Simulation summary

Ga3AlNSb3 (No. 6)
functional: optB88-vdW
remark: doubtful: it includes the strain energy of another functional's geometry
energy of formation: -0.11 eV per atom

Sr3Th2HfP6 (C2/m)
functional: r²SCAN+rVV10
volume: 25.8 Å³ per atom

TiPt2Ga2 (Pmmn)
functional: r²SCAN
mean interband ε2 from 800 to 2500 nm: 32

CaO (Pm-3m), at 6 GPa
functional: PBEsol
volume: 11.6 Å³ per atom
experimental value: CaO (Fm-3m) at ambient pressure: volume 13.92 Å³/atom (300 K, diffraction)

Y6RuO12 (No. 148)
functional: r²SCAN
remark: without LO-TO splitting
top optical phonon: 677 cm⁻¹

ZrNbSb (No. 62)
functional: r²SCAN
shear modulus: 68 GPa
Young's modulus: 176 GPa

V(110)/rock salt-structured SrO(110)
functional: r²SCAN+rVV10
spacing: 1.40 Å

TlCuZrSe3 (No. 63)
functional: r²SCAN
energy above hull: 0.0 meV/atom
cohesive energy: 4.24 eV/atom
density: 6.84 g/cm³
formation energy with spin-orbit coupling: -1.004 eV/atom

CaNbF6 (No. 12), (11-1) surface plane, terminated by F over CaNbF4
functional: r²SCAN
surface energy: 0.27 J/m²

LaOS (No. 64)
functional: r²SCAN+rVV10
net moment: 0.00 μB per atom

4H-SiC/a-Si0.8Al0.2O1.9 interface
functional: r²SCAN
remark: a learned potential made the glass
insulator density: 2.26 g/cm³
insulator's optical permittivity: 2.17

Ca3Mg2Pd4 (No. 12)
functional: r²SCAN
elastic constant (C44): 28.3 GPa
elastic constant (C55): 21.4 GPa
elastic constant (C66): 24.0 GPa
elastic constant (C15): 1.8 GPa
elastic constant (C25): 1.9 GPa
elastic constant (C35): 3.4 GPa

Bi12RuO20 (No. 197)
functional: r²SCAN
gap slope with pressure: 57.0 meV/GPa
theoretical gap slope with log volume: -3.38 eV
theoretical least direct gap slope with log volume: -3.84 eV
hydrostatic bulk modulus: 59.3 GPa

Hf2Co (No. 140)
functional: r²SCAN
energy of formation: -0.23 eV per atom

CoSbO2I (P21/m)
functional: r²SCAN+U+rVV10 shifted to the HSE06 gap
refractive index at long wavelengths: 2.29
electronic permittivity: 5.25
refractive index at 589 nm: 2.43
birefringence at long wavelengths: 0.162
birefringence at 589 nm: 0.213
onset of direct absorption at 1 per μm: 2.90 eV

Mg3Sc2Co2 (No. 12)
functional: vdW-DF2
density of states within about 0.2 eV of the Fermi level: 0.788 states/eV per atom

AcSCl (No. 216), +1% biaxial strain in the (111) plane
functional: HSE12
lowest optical phonon at the zone centre (negative if imaginary): 147.4 cm⁻¹

TiFeSb (No. 216), (100) surface plane, terminated by half a layer of Fe over TiSb
functional: r²SCAN
surface energy: 1.60 J/m²

ZnMnF6 (No. 148)
functional: r²SCAN+U
nearest neighbours (Mn–F): 1.81 Å
nearest neighbours (Zn–F): 2.01 Å

Mo2O3 (Pbcn), temperature: 300
functional: Boltzmann equation in the hybrid HSE06
mean width of the phonons, as a share of their frequency, in HSE06 at 300 K: 1.0 %
share of the lattice thermal conductivity that is tunnelling between modes at 300 K by the Boltzmann equation in HSE06: 3.30 %

MgAl2Si2 (P-3m1)
functional: r²SCAN + SOC
remark: The undoped crystal's own electrons and holes change the coefficient by 10 μV/K or more up to 10²¹ per cm³ at 300 K, up to 10²¹ at 600 K and up to 10²¹ at 900 K, and the second set's often at heavier doping and lower temperature too. Those values, of which some even have their sign reversed, hang on the overlap, and on giving electrons and holes the same relaxation time. r2SCAN can close a real gap. HSE06 gives these bands no gap
undoped Seebeck coefficient (300 K): -16 μV/K
undoped Seebeck coefficient (600 K): -29 μV/K
undoped Seebeck coefficient (900 K): -39 μV/K

Y2ScInN4 (No. 123)
functional: HSEsol
theoretical band gap: 0.58 eV

C11H15CrN2O10 (C2/c)
functional: r²SCAN+rVV10
nearest neighbours (H–O): 0.99 Å
nearest neighbours (N–H): 1.02 Å
nearest neighbours (H–C): 1.08 Å
nearest neighbours (C–O): 1.23 Å
nearest neighbours (N–C): 1.34 Å
nearest neighbours (Cr–O): 1.95 Å

CsAuTe (No. 51)
functional: r²SCAN
r2SCAN gap without the coupling: 1.44 eV